| compound | unit-cell volume [Å³], experimental |
|---|---|
| Zn8P12N24S2 (cubic, I-43m, Z = 1) | 557 |
| Be2TlBO3F2 (R32, hexagonal axes, Z = 3, 293 K, diffraction) | 340 |
| Ba2HN (R-3m, hexagonal axes, 12 atoms per cell, 293 K, diffraction) | 288 |
| Nb3NiS6 (P6322, 20 atoms per cell, single crystal, 294 K, synchrotron single-crystal X-ray diffraction) | 339 |
| UB4Ru4 (I41/acd, Z = 8, diffraction) | 834 |